DFT results

At the r2SCAN+U level, Mn3PaO6 in P1 shows a hole effective mass at 20° from [10$\bar{1}$] of 3.2 m₀, an effective mass of holes at 23° to the b-axis of 9.9 m₀ and an effective hole mass along a direction tilted 24° from the normal to the b–c plane of 22 m₀.
According to r2SCAN+rVV10, C$_{5}$H$_{5}$ON$_{3}$ in P$\bar{1}$, no. 2 has an effective mass of holes at 3° to the b-axis of 0.99 m₀ and a hole effective mass at 14° from [10$\bar{1}$] of 4.6 m₀.
According to r2SCAN+rVV10, Ga$_{4}$SnTe$_{7}$ in Pc, no. 7 has a hole eff. mass (5° from a) of 0.32 m₀, a hole effective mass along b of 1.4 m₀ and a m$_{h}$* (5° from c*) of 3.5 m₀.
At the r2SCAN+rVV10 level, C$_{8}$H$_{7}$NO$_{6}$ in P2$_{1}$/m, no. 11 shows a hole effective mass along b of 33 m₀ and a hole effective mass at 18° from [10$\bar{1}$] of 40 m₀.
According to r2SCAN, Ag$_{2}$Mg$_{2}$SeO$_{6}$ in C2/m, no. 12 has a hole effective mass at 5° from [10$\bar{1}$] of 1.1 m₀, a hole effective mass along b of 1.9 m₀ and a hole effective mass at 15° from [101] of 8.0 m₀.
According to r2SCAN+rVV10, Rb$_{3}$Sc$_{3}$TiSe$_{8}$ in R$\bar{3}$m, no. 166 has an in-plane (ab) hole effective mass of 0.36 m₀ and an effective hole mass along the crystallographic c axis of 10 m₀.
According to r2SCAN, Sr3MgGe2O8 in C2/c has a hole mass along the a-axis of 2.8 m₀, a hole effective mass along b of 6.1 m₀ and an effective hole mass along the crystallographic c axis of 16 m₀.
According to r2SCAN+rVV10, C$_{14}$H$_{20}$N$_{2}$NiO$_{8}$S$_{2}$ in P$\bar{1}$, no. 2 has a hole mass along the a-axis of 4.5 m₀.
According to r2SCAN+rVV10, Mg(ClO$_{3}$)$_{2}$·2H$_{2}$O in P2$_{1}$/c, no. 14 has a hole eff. mass (17° from a) of 2.8 m₀, a hole effective mass along b of 4.1 m₀ and a m$_{h}$* (17° from c*) of 5.0 m₀.
At the r2SCAN level, Sr$_{3}$Sc$_{2}$O$_{5}$Se in P4/mmm, no. 123 shows an in-plane (ab) hole effective mass of 0.72 m₀.
At the r2SCAN+rVV10 level, tungsten diselenide in P6$_{3}$mc, no. 186 shows an in-plane (ab) hole effective mass of 0.84 m₀ and an effective hole mass along the crystallographic c axis of 0.85 m₀. In the lab, WSe2 (2H (Bernal-stacked) bilayer, P63/mmc) shows a hole mass of 0.38 m_e (few layers, 2 layers, scanning SET compressibility). In the lab, WSe2 (monolayer, P63/mmc) shows a hole mass of 0.45 m_e (monolayer, temperature dependence of Shubnikov-de Haas oscillation amplitude).
According to r2SCAN, ABW-type cesium zinc phosphate in P2$_{1}$/c, no. 14 has a hole effective mass along b of 12 m₀ and an effective hole mass along a direction tilted 12° from the normal to the b–c plane of 38 m₀.